First-principles data

Task: estimate the DFT-r2SCAN result for Sc5NS4 (I4/m).
Answer: absorption of a small sphere in water (400 to 700 nm) 36 μm²/μm³ and absorption of a small sphere in water (700 to 1350 nm) 11 μm²/μm³

Q: What does DFT-PBEsol give for MgLaCuP2 (P3m1)?
A: The lowest optical phonon at the zone centre (negative if imaginary) is 104.1 cm⁻¹, the mean lattice thermal conductivity at 300 K is 2.517 W/(m K), the lattice thermal conductivity across the c axis at 300 K is 3.071 W/(m K), the lattice thermal conductivity along the c axis at 300 K is 1.410 W/(m K) and the mean lattice thermal conductivity at 300 K with a single isotope of each element is 2.539 W/(m K).

Q: What does PET-OMat-S (machine-learned potential) give for CdZnS2 (P-4m2) ((110) plane strained biaxially by +0.8%)?
A: The volume is 23.2 Å³ per atom.

Q: What does DFT-r2SCAN give for Ba2Zn3In4Ge (P-4m2)?
A: The reflectance (450 nm) is 58 %, the reflectance (550 nm) is 55 %, the reflectance (633 nm) is 58 % and the reflectance (650 nm) is 58 %.

Task: estimate the DFT-r2SCAN result for CuRhO3 (Cmmm).
Answer: volume 10.4 Å³ per atom

Task: estimate the PBEsol against the same mixture relaxed again result for kotulskite (palladium monotelluride) (P63/mmc) (compare: mixture).
Answer: energy in PBEsol above the mixture of its competing phases 2 meV per atom

Task: estimate the BEEF-vdW result for hexagonal close-packed aluminum.
Answer: calculated band gap 0.00 eV
In the lab, Al (Fm-3m) shows a band gap of 0 eV (a metal, no gap).

Task: estimate the PBEsol on HSE06 bands result for p-type carriers in β-gallium(II) sulfide.
Answer: density of states mass of all valleys at 300 K 1.1 m_e, effective density of states at 300 K 3.1 ×10¹⁹ per cm³, modelled Seebeck coefficient at 1e18 per cm3 at 300 K 450 μV/K, modelled highest power factor at 300 K 7.2 μW/(cm K²), electronic permittivity 5.90 and static permittivity 8.1

Q: What does DFT-r2SCAN give for BaFe2Si2 (I4/mmm)?
A: The field gradient Vzz (Ba) is -12.2 ×10²¹ V/m², the field gradient's asymmetry (Ba) is 0.00, the quadrupole coupling size (Ba) is 69.4 MHz, the highest NQR line (Ba) is 34.7 MHz, the field gradient Vzz (Fe) is 5.90 ×10²¹ V/m² and the field gradient's asymmetry (Fe) is 0.10.

Q: What does DFT (LDA) give for Zn3HgW2O8 (P1)?
A: The formation energy is -1.95 eV per atom.

Task: estimate the r²SCAN+rVV10 result for LiNpSnCl6 (P-31c).
Answer: nearest neighbours (Li–Cl) 2.57 Å, nearest neighbours (Np–Cl) 2.74 Å and nearest neighbours (Sn–Cl) 2.84 Å

Q: What does DFT-r2SCAN give for SrNi2Ir (Pmmn)?
A: The reflectance (450 nm) is 51 %, the reflectance (550 nm) is 54 %, the reflectance (633 nm) is 56 % and the reflectance (650 nm) is 56 %.

Task: estimate the DFT-r2SCAN result for Co7Si (Fm-3m).
Answer: site moments (Si) -0.05 μB

Task: estimate the r²SCAN+rVV10 result for ScBi2 (I4/mmm).
Answer: mean Bader charge (Sc) 1.47 e and mean Bader charge (Bi) -0.73 e

Q: What does DFT-r2SCAN give for MgAl2Se4 (Aem2)?
A: The formation energy is -1.15 eV per atom.

Task: estimate the DFT-r2SCAN result for Zr5AgSn3 (P63/mcm).
Answer: shear modulus 59 GPa and Young's modulus 151 GPa

Task: estimate the DFT-r2SCAN result for MgHg2 (I4/mmm) (remark: without LO-TO splitting).
Answer: highest zone-center phonon frequency 208 cm⁻¹

Q: What does r²SCAN with HSE06 band edges give for a N_Si center in orthorhombic distrontium silicide (Pnma)?
A: The zero phonon line (hole capture at charge 0) is 0.64 eV, the relaxation energy (hole capture at charge 0) is 0.26 eV, the mean phonon energy (hole capture at charge 0) is 26 meV, the lower bound on the Huang Rhys factor (hole capture at charge 0) is 10.1, the classical barrier to nonradiative capture (hole capture at charge 0) is 0.14 eV and the emission peak if radiative (hole capture at charge 0) is 0.38 eV.

Task: estimate the r²SCAN+rVV10 result for LaAgTeSe (R-3m).
Answer: energy above hull 54 meV/atom, cohesive energy 4.52 eV/atom, density 6.45 g/cm³ and formation energy with spin-orbit coupling -1.359 eV/atom

Q: What does DFT-PBEsol give for Al2Hf2O7 (C2/m)?
A: The volume is 12.1 Å³ per atom.

Q: What does DFT-r2SCAN give for Cs2Cu3ZnF12 (R-3m)?
A: The mean Bader charge (Cs) is 0.95 e, the mean Bader charge (Cu) is 1.67 e, the mean Bader charge (Zn) is 1.55 e and the mean Bader charge (F) is -0.71 e.

Task: estimate the r²SCAN+U+rVV10 result for Cs3Fe2Cl9 (P63/mmc).
Answer: largest spin moment within a sphere 4.01 μB and best other order less best altermagnet -9.2 meV per magnetic atom
Measurements on it find an ordered moment of 4.23 μB (hexagonal, for Fe, 1.6 K, powder neutron diffraction).

Q: What does DFT-r2SCAN give for Tl3Sc2VS6 (C2/m)?
A: The volume is 22.5 Å³ per atom.

Q: What does r²SCAN+rVV10 give for InPSe2S2 (C2)?
A: The energy above hull is 26 meV/atom, the cohesive energy is 3.37 eV/atom and the density is 3.93 g/cm³.

Q: What does DFT-PBEsol give for a Ni_Pt center (next to 8 Pt and 4 V) in TiVPt6 (P4/mmm) (1 in every 24 substituted)?
A: The density of states within about 0.4 eV of the Fermi level is 0.876 states/eV per atom, the spin polarisation near the Fermi level is 52.61 %, the net spin moment of the cell is 5.185 μB and the largest spin moment on one atom is 1.328 μB.

Task: estimate the r²SCAN+U result for CsIn2NpBr6 (R3).
Answer: field gradient Vzz (Cs) 3.73 ×10²¹ V/m², field gradient's asymmetry (Cs) 0.00, quadrupole coupling size (Cs) 0.309 MHz and highest NQR line (Cs) 0.066 MHz

Q: What does DFT-r2SCAN give for Rh2Zn5 (R-3m)?
A: The mean Bader basin volume (Rh) is 17.4 Å³ and the mean Bader basin volume (Zn) is 12.2 Å³.

Q: What does DFT-r2SCAN give for CuZnGaSe3 (Cm)?
A: The nearest neighbours (Ga–Se) is 2.38 Å, the nearest neighbours (Cu–Se) is 2.39 Å and the nearest neighbours (Zn–Se) is 2.43 Å.

Q: What does DFT-PBEsol give for Mg2CoAg (P4/mmm)?
A: The bulk modulus is 86 GPa.

Q: What does DFT-r2SCAN give for Sr2Ir (Fm-3m)?
A: The resistivity at 300 K is 43.0 μΩ cm.

Q: What does HSEsol+SOC give for PtTiGeSi (Pmn21)?
A: The calculated band gap is 0.00 eV.

Task: estimate the DFT (LDA) result for xenotime terbium orthophosphate.
Answer: formation energy -3.41 eV per atom
As measured, it has a formation enthalpy of -1969 kJ/mol (powder, 298.15 K, oxide-melt solution calorimetry).